Computed values

| formula | space group | system | method | remark | result | experiment |
|---|---|---|---|---|---|---|
| RuIrGaAl | Pmmm | - | DFT-r2SCAN | - | unscreened Drude plasma energy 6.41 eV; lowest plasmon frequency 20.81 eV; solar energy absorption of an opaque layer 44 %; luminous transmittance of a 10 nm thick film 41 %; spectral width of the hyperbolic regime 0.00 eV; mean imaginary part of the interband dielectric function from 800 to 2500 nm 10 | - |
| MgZn$_2$BeO$_4$ | I-42m | - | DFT-r2SCAN | - | max. EO coefficient r$_{ij}$ 1.82 pm/V; largest EO figure of merit n³r 11.9 pm/V; max. EO figure of merit n³r/ε$_r$ (ε$_r$ parallel to the field) 1.54 pm/V | - |
| LaNi3Cu | Imma | - | DFT-r2SCAN | - | ω$_p$ 2.74 eV; root-mean-square Fermi velocity 2.92 ×10⁵ m/s; ρλ 20.9 ×10⁻¹⁶ Ω m²; minimum plasma frequency 2.24 eV; maximum plasma energy ħω_p 3.30 eV; ρλ product along the best axis 14.3 ×10⁻¹⁶ Ω m² | - |
| BaAgZnSb$_2$ | I-4m2 | - | r2SCAN+rVV10 | - | C$_{abs}$/V of a small sphere in water (400–700 nm) 11 μm²/μm³; C$_{abs}$/V of a small sphere in water (700–1350 nm) 7.5 μm²/μm³ | - |
| SrCu$_2$O$_2$ | I4$_1$/amd | - | DFT-PBEsol | - | Hill-averaged shear modulus G$_H$ 28.90 GPa; Hill-averaged Young's modulus 77.74 GPa; C$_{11}$ 111.5 GPa; C$_{12}$ 39.17 GPa; C$_{13}$ 76.15 GPa; C$_{33}$ 219.7 GPa | - |
| bixbyite In2O3 | Ia-3 | - | r2SCAN+rVV10 | - | bulk modulus K 174 GPa | bulk modulus 184 GPa (powder, synchrotron XRD in diamond anvil cell at room temperature) |
| Rb$_2$LiAlF$_6$ | Fm-3m | - | DFT-r2SCAN | - | magnetic moment per atom 0.00 μ_B/atom | - |
| Sn$_3$Cd$_2$HgTe$_6$ | P3m1 | - | r2SCAN0 | - | calculated E$_g$^dir 1.806 eV | - |
| CuH$_3$IO$_6$·H$_2$O | P2$_1$2$_1$2$_1$ | - | r2SCAN+rVV10 shifted to the HSE06 gap | - | refractive index along the a axis at 589 nm 1.80; refractive index at 589 nm for light polarized along b 1.71; n$_c$(589 nm) 1.85 | - |
| AlSiSe$_3$ | P-31m | vacant Al site (VAl), in the growth that favours it most | r2SCAN+rVV10 with HSE06 band edges | further charges may be stable | ΔE$_f$(q = 0) with the Fermi energy at the VBM 4.08 eV; ΔE$_f$(q = -2) with the Fermi energy at the VBM 5.56 eV; ΔE$_f$(q = -3) with the Fermi energy at the VBM 7.45 eV | - |
| Zr$_3$GeN | Cmcm | - | DFT-r2SCAN | - | magnetic moment per atom 0.00 μ_B/atom | - |
| Nd$_3$RuO$_7$ | Amm2 | - | DFT-r2SCAN | - | Nd-projected ⟨ω$_{ph}$⟩ 136 cm^-1; Ru-projected ⟨ω$_{ph}$⟩ 259 cm^-1; O-projected ⟨ω$_{ph}$⟩ 401 cm^-1 | - |